First-principles data

According to HSE06, diffusion of oxygen-site chlorine via oxygen vacancies in tetragonal hafnium silicate (I41/amd) (zircon-type, triply positive) has an E_mig for 3D diffusion of 3.37 eV and a max. ETS over solute jumps of 3.28 eV.
According to HSE06+BSE, wolframite-type MgMoO4 (P2/c) (-3.6% biaxial strain in the (001) plane) has an EB of the lowest-lying direct exciton of 0.782 eV, an E_opt (first bright exciton) of 3.348 eV and a refractive index at λ = 589 nm from the Bethe–Salpeter equation of 2.416. Experimentally, unstrained MgMoO4 (C2/m) has a refractive index of 1.83 (powder, at 589 nm, middle principal value, grain immersion in white light).
At the PBEsol level, cubic LiCuAl2 (F-43m) shows a net spin moment of 0.00 μ_B/atom.
According to PBE0, the (C(Al)–Si(Al)) defect complex in α-alumina (R-3c) (remark: C_Al–Si_Al(-4) can rearrange into a lower defect; C_Al–Si_Al(-4) has rearranged away from the named sites; the host may rearrange around C_Al–Si_Al(-4); C_Al–Si_Al(-4) may not be converged; the host may rearrange around C_Al(-3)) has a pairing energy for (C(Al)-Si(Al))^4- from C(Al)^3- + Si(Al)^- (positive = bound) of 2.95 eV.
According to r2SCAN, tetragonal ordered Ta0.8Nb0.2Mn (P4/mmm) has a real part of the dielectric function at 633 nm of 22 and an imaginary part of the dielectric constant at a wavelength of 633 nm of 37.
At the r2SCAN level, trigonal BaGeWO6 (P-31c) shows an elastic stiffness constant C11 of 229 GPa, an elastic stiffness constant C12 of 115 GPa, an elastic stiffness constant C13 of 55.2 GPa, an elastic stiffness constant C33 of 115 GPa, an elastic stiffness constant C44 of 34.7 GPa and an elastic stiffness constant C15 of 20.1 GPa.
According to r2SCAN+rVV10, orthorhombic Ac3SiSe2 (Immm) has a plasma frequency ωp of 3.41 eV, a root-mean-square Fermi velocity of 6.83 ×10⁵ m/s, a ρλ of 29.5 ×10⁻¹⁶ Ω m², a plasma frequency along the direction where it is lowest of 3.12 eV, a max. plasma freq. of 3.64 eV and an electrical resistivity times electron mean free path (ρ·λ) for transport along the best axis of 26.9 ×10⁻¹⁶ Ω m².
According to LDA, InGa4AlSb6 (P3m1) has a ΔEf of -0.14 eV per atom.
At the r2SCAN with HSE06 band edges level, a F(O) center in monoclinic strontium selenite (P21/m) (site 2e at 0.83 0.25 0.89) shows a zero-phonon line (ZPL) for hole capture at q = 0 of 2.70 eV, a lattice relaxation energy for hole capture by the 0 charge state of 1.75 eV, a mean phonon energy of the q → q + 1 hole-capture transition with q = 0 of 37 meV, a lower-bound Huang-Rhys factor for capture of a hole by the defect with charge 0 of 47.3, a classical energy barrier for hole capture by multiphonon emission at charge 0 of 0.13 eV and a peak emission energy Eem for hole capture at charge 0 (if radiative) of 0.95 eV.
At the r2SCAN level, hexagonal Ca2NI (P63/mmc) (at 300 K) shows a 50% thermal conductivity accumulation frequency at 100 nm grain size of 86 cm-1 and a 90% thermal conductivity accumulation frequency at 100 nm grain size of 216 cm-1.
At the r2SCAN+SOC level, electrons in Au3NbTe4 (P-43m) (remark: The undoped crystal's own electrons and holes change the coefficient by 10 μV/K or more up to 10¹⁸ per cm³ at 900 K, and the second set's often at heavier doping and lower temperature too. Those values hang on the gap, and on giving electrons and holes the same relaxation time. r2SCAN usually makes a gap too narrow. HSE06 gives these bands a gap of 1.46 eV) shows a Seebeck coefficient (1e+18 cm⁻³ doping, 600 K) of -773 uV/K, a Seebeck coefficient (1e+19 cm⁻³ doping, 600 K) of -575 uV/K, a Seebeck coefficient (1e+20 cm⁻³ doping, 600 K) of -377 uV/K and a Seebeck coefficient (1e+21 cm⁻³ doping, 600 K) of -181 uV/K.
According to r2SCAN+U+rVV10, rhombohedral K2Mn3Cl8 (R-3m) has a Mn–Cl nearest-neighbor distance of 2.53 angstrom and a K–Cl nearest-neighbor distance of 3.03 angstrom.
According to r2SCAN+rVV10, cubic Tl3NbS4 (I-43m) has a me* of 1.70 m_e.
According to r2SCAN, cubic YMgPdIn (F-43m) has a D(EF) of 0.51 per eV per atom.
At the r2SCAN+rVV10 level, monoclinic K2LaPuSe4 (P2/m) shows an E_hull of 2 meV/atom, an atomization energy per atom of 4.54 eV per atom, a ρ of 5.21 g/cc and a SOC-corrected formation energy of -1.953 eV per atom.
According to r2SCAN, hexagonal CaZnSn (P63mc) has a ρ of 5.26 g/cc, a formation energy ΔEcp relative to the most competing phases of -55 meV/atom, an atomization energy per atom of 2.86 eV per atom and a DOS(EF) of 0.09 per eV per atom.
At the HSE06 level, the (001) surface of Ta6Mo (I4/mmm) (11.5 Å film) shows a work function of 3.83 eV.
At the PBEsol level, tetragonal BaPd5Sb4 (I-4) shows a ρ of 8.25 g/cc, a formation energy ΔEcp relative to the most competing phases of 112 meV/atom and a DOS(EF) of 0.40 per eV per atom.
According to HSE06, CsCl-type cesium hydride has a theoretical band-gap energy of 3.58 eV. In the lab, CsH (Fm-3m) shows a band gap of 4.4 eV (at zero pressure).
At the r2SCAN level, Cr2GeC MAX phase (P63/mmc) shows an interband contribution to ε2 at 0.5 eV of 33, an interband contribution to ε2 at 0.75 eV of 27, an interband contribution to ε2 at 1 eV of 32, an interband contribution to ε2 at 1.25 eV of 26, an interband contribution to ε2 at 1.5 eV of 27 and an interband contribution to ε2 at 2 eV of 20.
According to HSE06, the (10-10) surface of hexagonal Na3Ca3GaP4 (P63mc) (terminated by Ca over 2 Na, from the bulk band edges) has a surface ionisation energy of 2.66 eV.
At the HSE06 level, trigonal LiMnCrF6 (P-31c) shows a theoretical smallest direct gap of 5.00 eV.
According to r2SCAN, Y2Mg3Ni2 (C2/m) has a bare Drude plasma energy of 3.99 eV, a lowest bare plasma energy over all polarisations of 3.36 eV, a lowest plasmon energy of 12.18 eV, a plasmonic quality factor −ε1/ε2 at 633 nm of 0.52, a solar absorptance at zero transmittance of 35 % and a visible transmittance T_vis at a film thickness of 10 nm of 30 %.
At the r2SCAN level, Ba3Si4P6 (P21/m) (at 600 K) shows a wavenumber below which vibrational modes carry 50% of the heat current of 52 cm-1 and a wavenumber below which vibrational modes carry 90% of the heat current of 398 cm-1.
According to r2SCAN+rVV10, orthorhombic ordered K1.5Na0.5Po (Ibam) has a ΔEf of -1.03 eV per atom.
According to r2SCAN, cubic CrMnCoGa (F-43m) has an interband contribution to ε2 at 3 eV of 21 and an interband contribution to ε2 at 5 eV of 6.6.
According to r2SCAN, tetragonal IrAuSn4 (P4/mmm) has a Sn-site Vzz of 11.3 ×10²¹ V/m² and an electric field gradient asymmetry η at the tin nucleus of 0.98.
At the r2SCAN+rVV10 level, the (102) surface of Cd2Al2Te5 (C2) shows an E_surf of 0.46 J/m^2.
At the r2SCAN level, the 119Sn Mössbauer spectrum of trigonal EuSnTeO6 (P312) shows a chemical isomer shift of tin relative to SnO2 or CaSnO3 of 0.25 mm/s, a Sn quadrupole splitting of -0.49 mm/s, a Sn-site Vzz of 5.89 ×10²¹ V/m² and an electric field gradient asymmetry η at the tin nucleus of 0.00.
At the r2SCAN level, monoclinic NiRhCu2 (C2/m) shows a product of resistivity and electron mean free path along the least favourable axis of 9.36 ×10⁻¹⁶ Ω m² and a degree of transport spin polarisation of 10 %.
At the r2SCAN+rVV10 shifted to the HSE06 gap level, KNa2HfCl8 (P2/m) shows a n (E ∥ a, λ = 589 nm) of 0.97, a refractive index at 589 nm for light polarized along c of 1.70 and a refractive index at 589 nm for light polarized along b of 1.71.
At the r2SCAN level, the (001) surface of monoclinic Ba5Ge4S3 (P21/m) shows a surface ionisation energy of 3.30 eV.